{"formula": "Pb3ZnSeTe3", "sg": "Pm", "xc": "DFT (PBEsol)", "lowest Γ-point phonon frequency excluding acoustic modes (imaginary reported as negative) [1/cm]": 26.69}
{"formula": "MgPt3O6", "sg": "Cmmm", "xc": "hybrid DFT (HSE06)", "cell volume per atom [Å^3/atom]": 11.1}
{"formula": "Pt(001)/BN(110) (zinc blende type) interface", "xc": "r2SCAN+rVV10", "equilibrium interfacial distance d_0 [Å]": 1.89}
{"formula": "KZnP", "sg": "P63/mmc", "case": "at 300 K", "xc": "DFT (r2SCAN)", "ω at 50% κ_ph accumulation [1/cm]": 81, "ω at 90% κ_ph accumulation [1/cm]": 153}
{"formula": "Zr2GeTe", "sg": "R3m", "xc": "DFT (r2SCAN)", "D(E_F) with spin-orbit interaction [per eV per atom]": 0.09}
{"formula": "Mg4ZnGa", "sg": "P4/mmm", "xc": "DFT (r2SCAN)", "cell volume per atom [Å^3/atom]": 19.6}
{"formula": "amorphous S36Si30Te34", "xc": "r2SCAN with HSE06's shift", "remark": "a learned potential made the glass", "n(1550 nm)": 2.305}
{"formula": "Li6Sn2O7", "sg": "P-1", "xc": "DFT (r2SCAN)", "effective mass of electrons at an angle of 11° to [1−10] [m_e]": 0.45, "effective mass of electrons at an angle of 7° to [11−1] [m_e]": 0.46, "effective mass of electrons at an angle of 16° to [101] [m_e]": 0.51}
{"formula": "MnRe2O8", "sg": "P-3m1", "case": "+1% biaxial strain in the (0001) plane", "xc": "CAM-B3LYP", "remark": "not the ground state", "net magnetization [Bohr magnetons per atom]": 0.45}
{"formula": "SrCa2Ni9", "sg": "R-3m", "xc": "DFT (r2SCAN)", "Ni–Ni nearest-neighbor distance [Å]": 2.41, "nearest-neighbour bond length d(Ca–Ni) [Å]": 2.89, "nearest-neighbour bond length d(Sr–Ni) [Å]": 2.90}
{"formula": "CuGePSe", "sg": "R3m", "xc": "r2SCAN with the coupling to phonons", "linear specific heat coefficient γ_el (r2SCAN, incl. any SOC correction) [mJ/(mol K²)]": 1.33}
{"formula": "CeThN2Te", "sg": "I4mm", "xc": "r2SCAN with spin–orbit coupling", "SOC-induced valence-band spin splitting [meV]": 0.00, "valence-band spin-splitting coefficient α [eV Å]": 0.11, "spin-splitting energy ΔE (CB) [meV]": 110}
{"formula": "double perovskite La2CoRuO6", "xc": "r2SCAN+U", "calculated band gap [eV]": 0.44}
{"formula": "Y2NiIr", "sg": "P21/m", "xc": "DFT (r2SCAN)", "principal component of the electric field gradient at the nickel site [×10²¹ V/m²]": -2.52, "electric field gradient asymmetry η at the nickel nucleus": 0.97, "magnitude of e²qQ/h at the Ni site [MHz]": 9.87, "highest nuclear quadrupole resonance frequency of nickel [MHz]": 5.65}
{"formula": "Ir2HfIn", "sg": "I4/mmm", "xc": "DFT (r2SCAN)", "elastic stiffness constant C11 [GPa]": 322, "elastic stiffness constant C12 [GPa]": 158, "elastic stiffness constant C13 [GPa]": 169, "elastic stiffness constant C33 [GPa]": 348, "elastic stiffness constant C44 [GPa]": 117, "elastic stiffness constant C66 [GPa]": 144}
{"formula": "NiIrO4(110) surface", "sg": "I41md", "case": "terminated by 2 O, with NiIr beneath", "xc": "DFT (r2SCAN)", "local magnetic moment of the topmost Ni atoms [μB]": 1.33}
{"formula": "BaBAsO5(11-20) surface", "sg": "P3121", "xc": "DFT (r2SCAN)", "surface energy σ [J m⁻²]": 0.57}
{"formula": "Cr5Ge3", "sg": "I4/mcm", "case": "dilute P solute", "xc": "DFT (r2SCAN)", "remark": "it replaces Ge", "enthalpy of solution at saturation [eV]": 0.48, "solute misfit volume [Å³ per solute atom]": -4.1}
{"formula": "SbTe5", "sg": "P2/m", "case": "P(Sb), sublattice concentration 1/4", "xc": "MS-B86bl", "remark": "doubtful: it includes the strain energy of another functional's geometry", "energy of substitution [eV]": 0.85}
{"formula": "cobalt phosphoselenide", "sg": "Pbca", "measured": "density = 6.39 g/cm³ (pararammelsbergite type, 298 K, X-ray density)", "xc": "r2SCAN+rVV10", "crystal density [g/cm^3]": 6.41, "energy relative to competing phases [meV atom⁻¹]": -54, "atomization energy per atom [eV per atom]": 4.25}
{"formula": "RhPTe", "sg": "Pca21", "xc": "hybrid DFT (HSE06)", "calculated min. direct gap [eV]": 1.67, "calculated band-gap energy (incl. SOC) [eV]": 1.01, "calculated smallest same-k valence-to-conduction gap with SOC [eV]": 1.55}
{"formula": "LiCoP2O7", "sg": "C2", "xc": "r2SCAN+U", "cell volume per atom [Å^3/atom]": 10.4}
{"formula": "Ca13Pd2", "sg": "P-1", "xc": "DFT (r2SCAN)", "elastic stiffness constant C44 [GPa]": 12.9, "elastic stiffness constant C55 [GPa]": 10.7, "elastic stiffness constant C66 [GPa]": 10.0, "elastic stiffness constant C14 [GPa]": 1.4, "elastic stiffness constant C15 [GPa]": -1.8, "elastic stiffness constant C16 [GPa]": 2.4}
{"formula": "PS2", "sg": "C2", "xc": "r2SCAN+D3(BJ)", "cell volume per atom [Å^3/atom]": 23.0}
{"formula": "SrTa2Nb2O6", "sg": "P4/mmm", "xc": "DFT (r2SCAN)", "σ_abs/V for a small spherical nanoparticle in water at λ = 400–700 nm [μm²/μm³]": 16, "σ_abs/V for a small spherical nanoparticle in water at λ = 700–1350 nm [μm²/μm³]": 6.9}
{"formula": "TiRhCu", "sg": "C2/c", "xc": "rMS-RPBEl", "density of states within about 0.2 eV of the Fermi energy [states/eV per atom]": 0.479}
{"formula": "NaRuO3", "sg": "R-3c", "xc": "DFT (PBEsol)", "remark": "not the ground state", "density of states within about 0.4 eV of the Fermi energy [states/eV per atom]": 0.701, "spin polarisation near the Fermi level [%]": 9.58}
{"formula": "Pb4(BO3)2(SO4)", "sg": "P21/c", "measured": "volume = 14.55 Å³/atom (294 K, diffraction)", "xc": "HSE06+D3", "cell volume per atom [Å^3/atom]": 14.4}
{"formula": "ordered In0.125Ga0.875Sb", "sg": "F-43m", "xc": "r2SCAN+rVV10", "formation energy [eV per atom]": -0.20}
{"formula": "Mo3CrGa2C2", "sg": "P3m1", "xc": "DFT (r2SCAN)", "spontaneous magnetization [T]": 0.27, "spin polarization at E_F [%]": -14}
{"formula": "BaPdGeSi2", "sg": "I4mm", "xc": "DFT (r2SCAN)", "magnitude of e²qQ/h at the Ge site [MHz]": 21.1, "highest nuclear quadrupole resonance frequency of germanium [MHz]": 3.51, "principal component of the electric field gradient at the silicon site [×10²¹ V/m²]": 4.48, "electric field gradient asymmetry η at the silicon nucleus": 0.45}
{"formula": "Tl3ThF7", "sg": "Cmcm", "xc": "DFT (r2SCAN)", "energy spacing of the two uppermost valence bands [eV]": 0.22}